Ga5Al3N5P3 (P3m1) | r2SCAN+SOC | N(E) within ~0.4 eV of EF: 0.049 states/eV per atom
Li2V6O15 (No. 12) | r2SCAN+U | nearest-neighbour V–O distance: 1.60 angstrom | nearest-neighbour Li–O distance: 1.91 angstrom
Bi2TeS2 (No. 160) | derived from AMSET without the carriers' screening of phonons (r2SCAN's bands fitted to HSE06's, with spin-orbit coupling), and from the phonons' Boltzmann equation (r2SCAN+rVV10) | ZT at optimal n-type doping (T = 300 K, calculated κL): 0.04
BaTa4O6 (No. 123) | DFT (r2SCAN) | elastic constant C11: 497 GPa | elastic constant C12: 106 GPa | elastic constant C13: 116 GPa | elastic constant C33: 339 GPa | elastic constant C44: 113 GPa | elastic constant C66: 135 GPa
CuCd2(PO4)2 (No. 2) | r2SCAN+U | average volume per atom: 12.6 Å^3/atom; vs measured: volume 12.51 Å³/atom (295 K, diffraction)
Li2CoAlO4 (No. 12) | r2SCAN+U shifted to the HSE06 gap | refractive index (589 nm, nearly ⊥ bc plane): 1.90 | nb(589 nm): 2.04 | refractive index (589 nm, 3° from c): 2.05
ilmenite-type ZnTiO3, +1.2% biaxial strain in the (0001) plane | PET-OMat-S (machine-learned potential) | strain energy: 3.487 meV atom⁻¹ | average in-plane stress (tensile positive): 4.379 GPa
Zn2GaO2N (No. 36) | hybrid DFT (HSE06) | calculated electronic band gap: 2.61 eV
LiIrCdH6 (No. 216) | hybrid DFT (HSE06) | calculated electronic band gap: 4.42 eV
C14H19NO3S (No. 2) | r2SCAN+rVV10 | n(N 2p) per atom summed over filled states: 3.6 | barycentre of the filled part of the N 2p band referenced to the valence band edge Ev: -4.98 eV | n(S 3p) per atom summed over filled states: 1.4 | barycentre of the filled part of the S 3p band referenced to the valence band edge Ev: -7.61 eV
amorphous silicon-arsenic-tellurium (18 at.% Si, 12 at.% As and 70 at.% Te) | a learned potential | density ρ: 4.867 g/cm³ | atomic number density ρ0: 28.354 atoms/nm³ | average number of nearest neighbors per atom: 2.569
Sr3Ta2O8 (C2/c), (001) surface, ending in half a plane of Sr over O, O, Ta, O, O, Sr, O, O, Ta, O, O, 2 Sr and O | DFT (r2SCAN) | shift of the outer Sr atoms toward the vacuum, relative to the slab midplane: -0.45 angstrom
As2Se3 (No. 62), substitutional nitrogen impurity at the selenium site, site 4c at 0.21 0.25 0.31, in the growth that favours it most | r2SCAN+rVV10 with HSE06 band edges (remark: further charges may be stable; The perfect crystal gains by a distortion that a defect or a carrier set off in another calculation, so it is probably unstable at 0 K, and these numbers are for the undistorted form) | midgap formation energy: 2.38 eV
La3NbO7 (No. 63) | DFT (r2SCAN) | Nb-site Vzz: 5.56 ×10²¹ V/m² | electric field gradient asymmetry η at the niobium nucleus: 0.42 | abs(CQ) for Nb: 43.0 MHz | Nb NQR frequency ν_NQR (highest line): 7.07 MHz
BiCrIrO6 (No. 102) | r2SCAN+U | logarithmic derivative of the magnetic moment with respect to volume: 0.74 | K: 182 GPa
Ba3SrRhO6 (No. 167) | DFT (r2SCAN) | mean onsite force constant of the barium atoms: 97 N/m | mean onsite force constant of the strontium atoms: 157 N/m | mean onsite force constant of the rhodium atoms: 445 N/m | mean onsite force constant of the oxygen atoms: 119 N/m
Ca2CoAgN (No. 123) | DFT (r2SCAN) | logarithmic derivative of the magnetic moment with respect to volume: 1.17 | K: 71.4 GPa
Sb2B4O8(C2O4) (C2/c) | r2SCAN+rVV10 | average volume per atom: 12.8 Å^3/atom
Gd3YO6 (No. 148), neutral yttrium vacancy, site 3a at 0 0 0, Y-rich | DFT (r2SCAN) | formation energy without structural relaxation: 14.93 eV | change in total magnetic moment: 1 μB
CdCl2 (No. 166) | vdW-DF2 | a: 3.991 angstrom | unit-cell edge length c: 17.788 angstrom; vs measured: a = 3.85, c = 17.46 Å (CdCl2 type)
CsTlHgCl4 (No. 11) | r2SCAN+rVV10 | splitting of the top two valence bands: 0.00 eV
LaRhGa2Al4 (P4/mmm) | DFT (r2SCAN) | volume-normalized absorption cross section of a small nanosphere in water (400–700 nm): 15 μm²/μm³ | volume-normalized absorption cross section of a small nanosphere in water (700–1350 nm): 5.7 μm²/μm³
CuMn2O4 (No. 74) | r2SCAN+U | Cu 3d PDOS at EF (states/eV/Cu atom): 0.027 | Mn 3d PDOS at EF (states/eV/Mn atom): 0.009 | O 2p PDOS at EF (states/eV/O atom): 0.009
NaLi2LaBi2 (No. 12), substitutional magnesium impurity at the sodium site, 1 in 4 | DFT (r2SCAN) | calculated max. energy gap near EF: 0.341 eV | calculated energy gap between occupied and unoccupied states: 0.000 eV
SrCaNF (R3m) | DFT (r2SCAN) | powder SHG coefficient: 18.3 pm/V | largest nonlinear optical coefficient d with fundamental and second harmonic polarised in the same direction: 27.2 pm/V | Miller coefficient: 0.525 pm/V
TiSi2 deposited on GaAs(100) | DFT (r2SCAN) | interface energy E_int: 1.31 J m-2
Ra3TiNb2O9 (C2/m) | hybrid DFT (HSE06) | maximum magnitude of the atomic-sphere moment μ(Ti): 0.72 μB
Y2CoIr3Ge4 (No. 115), Mössbauer signal from 193Ir nuclei | DFT (r2SCAN) | average Mössbauer isomer shift (IS) referenced to iridium metal: 0.60 mm/s
orthorhombic Sr3GeO(100)/half-Heusler NbFeSb(110) interface | r2SCAN+rVV10 with HSE06 band edges | VBO (Sr3GeO − NbFeSb): 0.51 eV | CBO (Sr3GeO − NbFeSb): -0.09 eV
V2Mo2O11 (R-3m) | r2SCAN+SOC (remark: The undoped crystal's own electrons and holes change the coefficient by 10 μV/K or more up to 10¹⁸ per cm³ at 600 K and up to 10¹⁹ at 900 K, and the second set's often at heavier doping and lower temperature too. Those values, of which some even have their sign reversed, hang on the gap, and on giving electrons and holes the same relaxation time. r2SCAN usually makes a gap too narrow. HSE06 gives these bands a gap of 1.74 eV) | intrinsic σ/τ at 600 K: 0.0013 ×10¹⁸ per Ω m s | intrinsic σ/τ at 900 K: 0.052 ×10¹⁸ per Ω m s
Eu3As2S8 (R-3c), (0001) surface, ending in As over 3 S | r2SCAN+rVV10 | shift of the outer As atoms toward the vacuum, relative to the slab midplane: 0.04 angstrom
K4CuV5O15Cl (No. 75) | hybrid DFT (HSE06) | calculated electronic band gap: 2.31 eV